We ran hybrid DFT (HSE06) on Ca₄Zn₂N₂BiSb (space group P4/mmm) (P4/mmm ordering, 100% unlike pairs) and found that its density of states within about 0.4 eV of the Fermi level is 0.082 states/eV per atom.
We ran DFT (r2SCAN) on Hf3Ni6Zn2Ga (space group Immm) and found that its density of states within about 0.4 eV of the Fermi level is 0.636 states/eV per atom.
We ran DFT (PBEsol) on AlGa₃P₃N (space group Pmm2) and found that its density of states within about 0.4 eV of the Fermi level is 0.023 states/eV per atom, its shear modulus (Hill average) is 58.80 GPa, its Young's modulus (Hill average) is 147.6 GPa, its highest zone-centre vibration of the computed cell is 519.3 cm⁻¹, its energy of mixing from Ga3AlN4 and Ga3AlP4 in the Pmm2 structure is 95.16 meV/atom and its Poisson's ratio (Hill average) is 0.255.
When Cr₉W₄ (space group R-3m) (biaxially strained by -2.4% in the (0001) plane, cell otherwise fixed) is calculated with DFT (r2SCAN), the density of states within about 0.4 eV of the Fermi level is 0.986 states/eV per atom and the mean in-plane stress, positive in tension is -18.51 GPa.
We ran DFT (PBEsol) on Ni₃TiGe₂ (space group P6₃/mmc) and found that its density of states within about 0.4 eV of the Fermi level is 0.705 states/eV per atom.
When Cu₂LaAsP (space group Cmmm) is calculated with DFT (LDA), the density of states within about 0.4 eV of the Fermi level is 0.371 states/eV per atom.
We ran N12 on NbW2MoS8 (space group P3m1) (+2.4% uniaxial strain along [1-100], other dimensions held) and found that its density of states within about 0.4 eV of the Fermi level is 0.203 states/eV per atom.
When Sc₃YSb₄ (space group Cmmm) is calculated with WC, the density of states within about 0.4 eV of the Fermi level is 0.197 states/eV per atom.
We ran SCAN+rVV10 on Sn₂In₄Au₃ (space group I-4m2) (remark: doubtful) and found that its density of states within about 0.4 eV of the Fermi level is 0.328 states/eV per atom.
We ran hybrid DFT (HSE06) on Y₄BSeS₂ (space group P2/m) and found that its density of states within about 0.4 eV of the Fermi level is 0.233 states/eV per atom.
We ran DFT (r2SCAN) on BiAu₃Mg₂ (space group P4/mmm) and found that its density of states within about 0.4 eV of the Fermi level is 0.361 states/eV per atom.
When Nb3W5 (space group Im-3m) is calculated with r2SCAN+SOC, the density of states within about 0.4 eV of the Fermi level is 0.493 states/eV per atom.
When Cu₃AsS₄ (space group P-43m) is calculated with hybrid DFT (HSE06), the density of states within about 0.4 eV of the Fermi level is 0.142 states/eV per atom.
We ran r2SCAN+rVV10 on CuAl2-type iron digermanide and found that its density of states within about 0.4 eV of the Fermi level is 0.403 states/eV per atom, its spin polarisation near the Fermi level is -5.48 % and its largest spin moment on one atom is 1.859 μB. Experimentally, it has an ordered moment of 1.2 μB (for Fe).
When hexagonal titanium diboride is calculated with DFT (LDA), the density of states within about 0.4 eV of the Fermi level is 0.143 states/eV per atom.
We ran WC on Cu4Li3 (space group C2/m) and found that its density of states within about 0.4 eV of the Fermi level is 0.293 states/eV per atom.
When Sn₂Ga₃PtCa₃ (space group P31m) is calculated with r2SCAN+D3(BJ)-ATM, the density of states within about 0.4 eV of the Fermi level is 0.345 states/eV per atom.
When Al4N2PAs (space group P3m1) is calculated with DFT (PBEsol), the density of states within about 0.4 eV of the Fermi level is 0.061 states/eV per atom.
When a Cd dopant on a Ga site in GaZr₂C (space group R-3m) (Cd doping level: 25%) is calculated with DFT (LDA), the density of states within about 0.4 eV of the Fermi level is 0.445 states/eV per atom.
We ran r2SCAN+rVV10 on an In dopant on a Ta site (12-fold site) in Ta₃B₂ (space group P4/mbm) (1 out of 18) and found that its density of states within about 0.4 eV of the Fermi level is 0.276 states/eV per atom.
We ran hybrid DFT (HSE06) on a Na dopant on a Nb site (5-fold site) in Nb₅Ba₂O₉ (space group P4/mmm) (1 out of 10) and found that its density of states within about 0.4 eV of the Fermi level is 0.081 states/eV per atom.
We ran DFT (r2SCAN) on Pt₃Ni₄Co₂ (space group C2/m) and found that its density of states within about 0.4 eV of the Fermi level is 0.883 states/eV per atom, its spin polarisation near the Fermi level is -64.90 %, its largest spin moment on one atom is 2.146 μB and its energy of mixing from Ni2Pt and Co2Pt in the P-3m1 structure is -17.61 meV/atom.
We ran BEEF-vdW on Pb₃Ge₅ (space group Pmm2) and found that its density of states within about 0.4 eV of the Fermi level is 0.250 states/eV per atom.
When a neutral Ir vacancy (site 3 of 3) in NiIr₃Si₂ (space group P-4m2) (24-atom simulation cell) is calculated with hybrid DFT (HSE06), the density of states within about 0.4 eV of the Fermi level is 0.428 states/eV per atom.